According to r2SCAN meta-GGA, K2BaNpF8 in I-4m2 has a volume of 18 Å³ per atom.

At the r2SCAN+rVV10 level, Fe2AlSb in P-3m1 shows a volume of 17 Å³ per atom.

At the OFR2 level, Ta3Al5 in Fmm2 shows a volume of 16 Å³ per atom.

At the r2SCAN+rVV10 level, C12H24N2O6S2V in P1 shows a volume of 9 Å³ per atom.

At the r2SCAN meta-GGA level, W2Si in I4/mcm shows a volume of 14 Å³ per atom.

According to r2SCAN meta-GGA, DyMgB4 in Cmmm has a volume of 11 Å³ per atom.

At the HSE06 hybrid DFT level, RbFeTe2 in C2/c shows a volume of 38 Å³ per atom.

According to r2SCAN+rVV10, Sr3Ca3As4P2 in P-62m has a volume of 28 Å³ per atom.

According to LAK, CaCuTeF in P4/nmm has a volume of 19 Å³ per atom.

At the r2SCAN meta-GGA level, Li3Mn3Sn2 in Cmmm shows a volume of 17 Å³ per atom.

At the r2SCAN meta-GGA level, CaCu2Al3 in Cmcm shows a volume of 17 Å³ per atom.

According to HSE06+D3, C3H5NS2 in P-1 (4.5 GPa) has a volume of 9 Å³ per atom. When C3H5NS2 (P-1) at ambient pressure is measured, the volume is 11.34 Å³/atom (120 K, diffraction).

According to r2SCAN+D4, CsK3Au2BiSb in Pm has a volume of 36 Å³ per atom.

At the r2SCAN+U level, Na2UF6 in Immm shows a volume of 14 Å³ per atom. Measurements on Na2UF6 (P3) find a volume of 13.01 Å³/atom (diffraction).

At the r2SCAN meta-GGA level, Y4TaN5 in I4/m shows a volume of 14 Å³ per atom.

At the DFT-LDA level, BaSrO8 in C2 shows a volume of 12 Å³ per atom.

At the r2SCAN+rVV10 level, C24H46Cl2P2Pt in P-1 shows a volume of 8 Å³ per atom.

According to r2SCAN meta-GGA, Mo2B3 in Cmcm has a volume of 9 Å³ per atom.

According to r2SCAN meta-GGA, YMn3Si2 in C2/m has a volume of 16 Å³ per atom.

According to r2SCAN+rVV10, UTe2Cl in Cmcm has a volume of 29 Å³ per atom.

According to DFT (PBEsol), Rh3Au in Pm-3m has a volume of 14 Å³ per atom.

According to HSE06+D3(BJ), fluorosulfuryl azide (N3SO2F) in Cc (1.5 GPa) has a volume of 13 Å³ per atom.

At the WC level, Sc2HfS4 in Cmmm shows a volume of 19 Å³ per atom.

According to r2SCAN meta-GGA, CaIn2Sn2 in Cmcm has a volume of 26 Å³ per atom.